Computed values

| formula | symmetry | system | measured | method | bulk modulus K [GPa] |
|---|---|---|---|---|---|
| BaCu2Te2 | Pnma | - | - | DFT (r2SCAN) | 52 |
| delafossite silver indium oxide | - | +0.5% biaxial strain in the (0001) plane | - | DFT-PBEsol | 122 |
| Cu2S | C2/c | - | - | DFT (r2SCAN) | 55 |
| HfFe4P12 | Im-3 | - | - | DFT (r2SCAN) | 172 |
| hexagonal lithium copper arsenide Li2CuAs | P63/mmc | - | - | DFT-PBEsol | 58 |
| ScAu2Al | Fm-3m | - | - | DFT-PBEsol | 132 |
| rhombohedral LuBSe3 | R-3c | - | - | DFT (LDA) | 66 |
| NaCl-type lithium hydride | - | - | bulk modulus = 35.3 GPa (polycrystal, 298 K, isothermal, 6Li isotope, Born-Mayer fit, static compression) | DFT-PBEsol | 38 |
| orthorhombic Lu-Ni-Pb compound LuNiPb | Pnma | - | - | DFT (r2SCAN) | 98 |
| VTaN2 | Imm2 | - | - | DFT (r2SCAN) | 350 |
| tetragonal gadolinium rhodium silicide GdRh2Si2 | I4/mmm | - | - | DFT (r2SCAN) | 162 |
| HfTaNb2C4 | I-4m2 | - | - | DFT (r2SCAN) | 302 |
| wurtzite boron phosphide | - | at 8 GPa | BP (F-43m) at ambient pressure: bulk modulus = 172 GPa | DFT-PBEsol | 199 |
| tetragonal Ta-Mo compound TaMo | P4/nmm | - | - | DFT-PBEsol | 246 |
| tetragonal Ag-Au-Sn compound AgAuSn | I4/mmm | - | - | PET-OMAD-S (machine-learned potential) | 92 |
| hexagonal Ti-Ni-Ga compound TiNiGa | P-62m | no spin | - | DFT (r2SCAN) | 162 |
| zinc blende ZnS | F-43m | -1% biaxial strain in the (001) plane | unstrained ZnS (cubic, F-43m): bulk modulus = 77.1 GPa | DFT-PBEsol | 83 |
| cubic magnesium lead sulfide MgPb3S4 | Pm-3m | - | - | DFT-PBEsol | 62 |
| cubic K4HF3 | Pm-3m | - | - | DFT-PBEsol | 29 |
| AlB2-type gadolinium diboride | - | - | - | DFT-PBE | 147 |
| tetragonal Ti-Mo compound TiMo2 | I4/mmm | - | - | DFT (r2SCAN) | 203 |
| ferroelectric sodium nitrite | - | +2.25% shear strain between [010] and [100] | unstrained NaNO2 (Imm2): bulk modulus = 21.9 GPa (single crystal, X-ray diffraction in a diamond anvil cell) | DFT-PBEsol | 27 |
| cubic HfC (hafnium carbide) | Fm-3m | on the lattice of NbC | unstrained HfC (B1 NaCl, Fm-3m): bulk modulus = 242 GPa (298 K) | PET-OMAD-S (machine-learned potential) | 378 |
| cubic ZnO (zinc oxide) | F-43m | -2% uniaxial strain along [001] | unstrained ZnO (wurtzite, P63mc): bulk modulus = 142.4 GPa | DFT-PBEsol | 148 |
| cubic Nb-Ru compound Nb9Ru7 | Pm-3m | - | - | DFT-PBE | 227 |
| wurtzite indium nitride | - | -2.4% biaxial strain in the (0001) plane | unstrained InN (wurtzite, P63mc): bulk modulus = 126 GPa | DFT-PBEsol | 154 |
| hexagonal Na-Pt-Cu compound NaPt2Cu3 | P6/mmm | - | - | DFT (r2SCAN) | 128 |
| hexagonal potassium nickel phosphide KNi2P | P63/mmc | - | - | DFT (r2SCAN) | 64 |
| Ag | Fm-3m | - | bulk modulus = 101.2 GPa (single crystal, from literature single-crystal elastic constants) | DFT-PBE | 97 |
| cubic V-Ir-Pt compound V6IrPt | Pm-3 | - | - | DFT (r2SCAN) | 247 |
| cubic Li-Au-Sn compound Li2AuSn | F-43m | at 8 GPa | - | DFT-PBEsol | 104 |
| tetragonal Zr-Co-In compound Zr2Co2In | P4/mbm | - | - | DFT (r2SCAN) | 122 |